Calculated properties

VASP (PBEsol with hybrid band edges) gives ZnSe, doped with 10^17 cm⁻³ Ag, grown at 800 °C with anion share 0 (remark: in holes, at the solubility limit) a log10 of the doping limit per cubic centimeter of 12.34.
r2SCAN predicts that rhombohedral Li3Be2F7 (R-3) has a total magnetic moment per atom of 0.00 μB/atom.
PBE predicts that cubic CsMn2Cl6 (Fd-3m) has a volumetric mass density of 2.87 g/cc, an energy above the convex hull of competing phases of 27 meV per atom, an E_coh of 3.19 eV atom⁻¹ and a DOS(EF) of 0.18 per eV per atom.
Measurements on unstrained AlAs (F-43m) find a smallest direct gap of 3.13 eV (Gamma-Gamma). B3LYP predicts that AlAs (ε_biax = +2% in the (111) plane) has a calculated smallest valence-to-conduction band gap at the same k-point of 2.969 eV.
r2SCAN gives tetragonal AgReO4 (I4_1/amd) an electronic part of the relative permittivity at the r²SCAN level of 3.61.
r2SCAN predicts that monoclinic V2MoO8 (C2/m) has a ΔEf of -2.25 eV atom⁻¹.
Experiment gives unstrained InTe (Fm-3m) a volume of 29.22 Å³/atom (diffraction). vdW-DF-C09 predicts that InTe-II (ε_biax = -1% in the (111) plane) has an atomic volume of 29.8 Å^3/atom.
r2SCAN+rVV10 predicts that K4PdAuH8 (C2/m) has a degree of current spin polarization (negative when minority-spin dominated) of 0.0 %, a r.m.s. velocity on the Fermi surface of 3.03 10⁵ m/s, a lowest plasma frequency ωp along any direction of 1.08 eV, a product of bulk resistivity and electron mean free path of 50.4 10⁻¹⁶ Ω m², a best-axis resistivity scaling figure of merit ρ0 × λ of 34.4 10⁻¹⁶ Ω m² and a ρ × λ (worst-case axis) of 122.5 10⁻¹⁶ Ω m².